ScSb3STe5 [R3m, #160] / optB88-vdW (remark: doubtful: the gap is so narrow that the bands may be inverted) / hole mass (harmonic mean over directions): 0.077 m_e
Li3ClI2 [Imm2, #44] / r²SCAN / hole mass (harmonic mean over directions): 1.116 m_e
InB4N5 [Imm2, #44] / GGA-PBEsol / hole mass (harmonic mean over directions): 1.010 m_e / shear modulus (Hill average): 216.5 GPa / Young's modulus (Hill average): 524.9 GPa / Poisson's ratio (Hill average): 0.212 / longitudinal speed of sound in a polycrystal: 10.69 km/s
SnGeO4 [P2_1/c, #14] / r²SCAN / hole mass (harmonic mean over directions): 1.440 m_e
AlAsSnSe [P3m1, #156] / r²SCAN+D3(BJ) / hole mass (harmonic mean over directions): 0.296 m_e
BeSiSb2 [I-42d, #122] / r²SCAN+SOC / hole mass (harmonic mean over directions): 0.159 m_e
Mg2NaCsSb2 [P4mm, #99] / GGA-PBEsol / hole mass (harmonic mean over directions): 0.455 m_e / shear modulus (Hill average): 9.18 GPa / Young's modulus (Hill average): 23.66 GPa / elastic constant C11: 51.88 GPa / elastic constant C12: 3.88 GPa
BaSrSc2F10 [C2] / EV93 (remark: doubtful) / hole mass (harmonic mean over directions): 8.612 m_e
Zn2BaRb2S4 [P-1, #2], P-1 order with 50% unlike pairs / r²SCAN (remark: doubtful) / hole mass (harmonic mean over directions): 0.892 m_e
LiBeP [F-43m] / r²SCAN / hole mass (harmonic mean over directions): 0.275 m_e
RbNa5As2 [P3m1] / r²SCAN (remark: doubtful: the gap is so narrow that the bands may be inverted) / hole mass (harmonic mean over directions): 0.871 m_e
C7H5Cl2NO2 [P-1, #2] / rVV10 / hole mass (harmonic mean over directions): 4.017 m_e / shear modulus (Hill average): 5.37 GPa / Young's modulus (Hill average): 14.26 GPa / Poisson's ratio (Hill average): 0.329
Zn2HgSeTe2 [Imm2, #44] / GLLB-SC / hole mass (harmonic mean over directions): 0.148 m_e
AlRbS2 [C2/c, #15] / GGA-PBEsol / hole mass (harmonic mean over directions): 1.547 m_e / shear modulus (Hill average): 9.01 GPa / Young's modulus (Hill average): 23.14 GPa / median energy of the optical transitions: 6.980 eV / energy relative to the Immm structure: -20.11 meV/atom
MgCd3SeTe3 [Pmm2, #25] / r²SCAN / hole mass (harmonic mean over directions): 0.296 m_e
ZrSe2I2 [P-1, #2] / r²SCAN+D3(BJ) / hole mass (harmonic mean over directions): 1.068 m_e
LuYLi2S4 [I-4m2, #119] / r²SCAN / hole mass (harmonic mean over directions): 0.594 m_e / shear modulus (Hill average): 41.75 GPa / Young's modulus (Hill average): 101.6 GPa / highest zone-centre vibration of the computed cell: 305.5 cm⁻¹ / energy of mixing from LiLuS2 and LiYS2 in the I41/amd structure: 2.238 meV/atom / Poisson's ratio (Hill average): 0.217
Li2CdSiTe4 [I-42m, #121] / r²SCAN / hole mass (harmonic mean over directions): 0.964 m_e / shear modulus (Hill average): 12.46 GPa / Young's modulus (Hill average): 32.77 GPa / elastic constant C11: 44.06 GPa / elastic constant C12: 28.52 GPa
In2GaN3 [Imm2, #44] / r²SCAN / hole mass (harmonic mean over directions): 0.129 m_e / median energy of the optical transitions: 5.049 eV
In2Ga3P4Sb [Cm, #8] / optPBE-vdW (remark: doubtful: the gap is so narrow that the bands may be inverted) / hole mass (harmonic mean over directions): 0.069 m_e
ZnGa2HfN4 [I-42m] / r²SCAN (remark: doubtful: two programs disagree under PBEsol) / hole mass (harmonic mean over directions): 1.276 m_e
Rb4HCl3 [Pm-3m] / r²SCAN / hole mass (harmonic mean over directions): 1.964 m_e / shear modulus (Hill average): 8.34 GPa / Young's modulus (Hill average): 21.30 GPa / highest zone-centre vibration of the computed cell: 352.6 cm⁻¹ / energy of mixing from RbCl and RbH in the Fm-3m structure: 16.08 meV/atom / Poisson's ratio (Hill average): 0.277
Cs2SnBrCl3I2 [Aem2] / GGA-PBEsol / hole mass (harmonic mean over directions): 0.732 m_e / energy relative to the Fmm2 order: 4.211 meV/atom
CdSnO3 (cadmium metastannate) [R-3c, #167] / TASK / hole mass (harmonic mean over directions): 1.703 m_e
β-iron disilicide, +1.5% biaxial strain in the (100) plane / GLLB-SC / hole mass (harmonic mean over directions): 0.253 m_e [experimental value: unstrained FeSi2 (Cmce): hole mass = 0.9 m_e (multi-band fit to Udono's measured conductivity)]
HgMgSiGeP4 [I-4, #82] / AM05 / hole mass (harmonic mean over directions): 0.251 m_e / energy of mixing from MgHgSi2P4 and MgHgGe2P4 in the I-4 structure: 0.559 meV/atom
InAuTe2 [P2_1, #4] / optB88-vdW / hole mass (harmonic mean over directions): 0.370 m_e
Zn2Hg3CdSe6 [Cm, #8] / HSE / hole mass (harmonic mean over directions): 0.144 m_e / energy of mixing from Hg2ZnSe3 and Cd2ZnSe3 in the P3m1 structure: 0.905 meV/atom
Sr2Ca2Sb2Se [I4/mmm], on the lattice of Sr2Ca2Sb2S / rSCAN / hole mass (harmonic mean over directions): 0.399 m_e
NaO2I [C2/c, #15] / r²SCAN / hole mass (harmonic mean over directions): 3.538 m_e
Ca3GeO5 [P-43m, #215], on the lattice of Sr3GeO5 / AK13 (remark: doubtful) / hole mass (harmonic mean over directions): 2.584 m_e
HfMg2GeO6 [R3, #146], +3.6% uniaxial strain along [0001] / GGA-PBEsol / hole mass (harmonic mean over directions): 1.496 m_e / energy relative to the unstrained cell: 8.282 meV/atom / uniaxial stress, positive in tension: 7.364 GPa